crystal & space group & functional & bulk modulus [GPa] & observed \\
\hline
SrAg2Au & Cmcm & r²SCAN & 64 & - \\
chalcopyrite InCuS2 & I-42d, #122 & r²SCAN+rVV10 & 77 & bulk modulus = 71.1 GPa (chalcopyrite) \\
La3Co7B2 & C2/m & r²SCAN & 105 & - \\
Co3Ni & I4/mmm & r²SCAN & 216 & - \\
C14H10N2O & P-1 & r²SCAN+rVV10 & 14 & - \\
LaSeO3F & P21/c, #14 & r²SCAN & 54 & - \\
AgPt6V & P4/mmm, #123 & r²SCAN & 237 & - \\
Co3NiRu2Ta2 & C2/m, #12 & GGA-PBEsol & 277 & - \\
Ga2InBSb4 & R3m, #160 & MACE-MPA-0 (machine-learned potential) & 49 & - \\
B4P2BiSb & P-4m2, #115 & GGA-PBEsol & 125 & - \\
Ga2MgSe4 & P-42m, #111 & GGA-PBEsol & 40 & - \\
AuGd3O6 & P-1, #2 & r²SCAN & 145 & - \\
Ba4OSe3 & R-3m, #166 & GGA-PBEsol & 45 & - \\
Ti4Nb3Ge4 & Immm, #71 & SevenNet-l3i5 (machine-learned potential) & 143 & - \\
Au2LiSi & Fm-3m, #225 & PET-OMat-S (machine-learned potential) & 90 & - \\
EuAl3B4O12 & C2, #5 & r²SCAN & 197 & - \\
RuBiF6 & R-3, #148 & r²SCAN & 22 & - \\
Ti2VZn & P4/mmm & r²SCAN & 121 & - \\
Sr3P3N7 & P2/c & r²SCAN & 104 & - \\
Ag2SeO4 & Fddd & r²SCAN+rVV10 & 72 & - \\
Au2O(TeO3)2 & Pba2 & r²SCAN+rVV10 & 44 & - \\
Mo2ZnO7 & R-3, #148 & r²SCAN & 19 & - \\
KCu2Sb2 & C2/m & r²SCAN & 45 & - \\
ZrY2S5 & Pnma, #62 & r²SCAN & 90 & - \\
SrPbSeO6 & P312 & PET-OMat-S (machine-learned potential) & 83 & - \\
BaLu2O4 & Pnma & r²SCAN & 135 & - \\
TaB & Fm-3m, #225 & r²SCAN & 264 & TaB (Cmcm): bulk modulus = 302 GPa (compression measurement) \\
SnZnBr6 & R-3, #148 & GGA-PBEsol & 25 & - \\
CuKO & I4/mmm, #139 & r²SCAN+U & 36 & - \\
Ba3Ca2 & Cmcm & r²SCAN & 11 & - \\
Zn5Cu & P-62m, #189 & r²SCAN & 109 & - \\
ZnRhCaGe2 & I-4m2, #119 & r²SCAN & 92 & - \\